[SevenNet-l3i5 (machine-learned potential)] Nb2CAs MAX phase: volume = 14.6 Å³/atom
[r2SCAN meta-GGA] Rb3CoS3 (C2/m, No. 12): volume = 31.1 Å³/atom
[r2SCAN meta-GGA] TiRu2Zn (Fm-3m, No. 225): volume = 13.8 Å³/atom
[r2SCAN meta-GGA] Lu2YO3F3 (P-3m1, No. 164): volume = 12.6 Å³/atom
[r²SCAN+rVV10] LaAgC (C2/m), no spin: volume = 20.4 Å³/atom
[r2SCAN meta-GGA] TaSeS (R3m, No. 160): volume = 21.9 Å³/atom
[AM05] ordered Sr0.5Ca0.5 (P4/mmm, No. 123): volume = 47.5 Å³/atom
[DFT-LDA] rock-salt CaSe (Fm-3m, No. 225), +2.4% biaxial strain in the (001) plane: volume = 25.6 Å³/atom
[r²SCAN+U] rhombohedral FeF3 (R-3c): volume = 12.8 Å³/atom; vs expt.: volume = 12.98 Å³/atom (diffraction)
[r2SCAN meta-GGA] Y2Mg4Ga2Si (Pmc21, No. 26): volume = 21.5 Å³/atom
[r²SCAN+rVV10] CsMgPdF5 (Pnma, No. 62): volume = 15.7 Å³/atom
[r2SCAN meta-GGA] TiMnCo3Ge (P3m1, No. 156): volume = 12.1 Å³/atom